Computed values

ScCuBaS3 [Cmcm, #63]
functional: DFT-r2SCAN
volume: 21.4 Å³ per atom

Hg2K [Imma, #74]
functional: DFT-PBEsol
phonon-limited resistivity at 300 K along the best direction: 39.09 μΩ cm
ratio of the highest to the lowest resistivity by direction: 1.33
phonon-limited resistivity at 77 K by Ziman's formula: 10.88 μΩ cm
rise of the phonon-limited resistivity with temperature at 300 K: 0.34 % per K
Drude lifetime of the electrons at 300 K: 5.7 fs
plasma energy in PBEsol: 4.42 eV

In3P2As(100) surface [I-4m2, #119], 8.5 Å film
functional: PET-OMat-S (machine-learned potential)
surface energy: 0.52 J/m²

ReNiSi [P-62m]
functional: DFT-r2SCAN
net magnetic moment: 0.00 μB per atom

BiYTeSe2 [R3m, #160]
functional: r2SCAN+rVV10
exfoliation energy: 23.8 meV/Å²

ZrHfSc2N4 [P4/mmm, #123]
functional: DFT-r2SCAN
volume: 11.6 Å³ per atom

WSi [P-6m2, #187]
functional: DFT-PBE
volume: 15.0 Å³ per atom

lutetium orthotantalate (LuTaO4) [P21212, #18]
functional: r2SCANh
volume: 12.5 Å³ per atom
measured: LuTaO4 (P2/c): volume 11.92 Å³/atom (diffraction)

CuAg2SbS4 [Pmn21, #31]
functional: DFT-r2SCAN
net magnetic moment: 0.00 μB per atom

AlP2O5N [F222, #22]
functional: DFT-r2SCAN
density: 1.69 g/cm³
energy above competing phases: 112 meV/atom
cohesive energy: 5.49 eV/atom

cubic Laves phase lanthanum dialuminide
functional: DFT-PBE
density: 4.74 g/cm³
energy above competing phases: -61 meV/atom
cohesive energy: 4.19 eV/atom
states at Fermi level: 0.69 per eV per atom
measured: density 4.74 g/cm³ (X-ray density)

Cu3K2CsAs2 [R-3m, #166]
functional: r2SCAN+rVV10
formation energy: -0.40 eV per atom

TiSi2O6 [C2]
functional: WC
hole mass (harmonic mean over directions): 2.683 m_e

VWN2 [Imm2], (100) surface, 5.7 Å film
functional: DFT-PBE
surface energy: 2.57 J/m²

FeLi2F6 [C2/m, #12]
functional: r2SCAN+U
calculated least direct gap: 0.79 eV

PtLaP [I41md, #109]
functional: DFT-r2SCAN
volume: 21.2 Å³ per atom

SnIn2PdAu4 [Pmm2, #25]
functional: PET-OMat-S (machine-learned potential)
volume: 20.8 Å³ per atom

LaNi4B4 [P42/n]
functional: DFT-r2SCAN
density: 7.05 g/cm³
cohesive energy: 5.66 eV/atom
states at Fermi level: 0.33 per eV per atom

AlRh4Mn2Si [I41/amd, #141]
functional: DFT-r2SCAN
formation energy: -0.83 eV per atom

TlBF6 [Pnma, #62]
functional: DFT-HSE06
calculated band gap: 4.87 eV

Tl [P63/mmc], at 2 GPa
functional: DFT-r2SCAN
change in volume: -5.430 %

Al7Ni [I4/mmm, #139], Ga_Al (next to 12 Al), 14.3% Ga
functional: DFT-PBE
density of states within about 0.4 eV of the Fermi level: 0.348 states/eV per atom

Al2SbP [P3m1, #156]
functional: DFT-PBEsol
density: 3.489 g/cm³
mean distance to the nearest neighbour: 2.452 Å
lattice constant a: 4.095 Å
lattice constant c: 6.773 Å
mean distance from the Sb site to its 4 nearest neighbours: 2.609 Å

wurtzite aluminium nitride, +1% uniaxial strain along [0001]
functional: PET-OMat-S (machine-learned potential)
volume: 10.7 Å³ per atom
measured: unstrained AlN (P63mc): volume 10.43 Å³/atom (diffraction)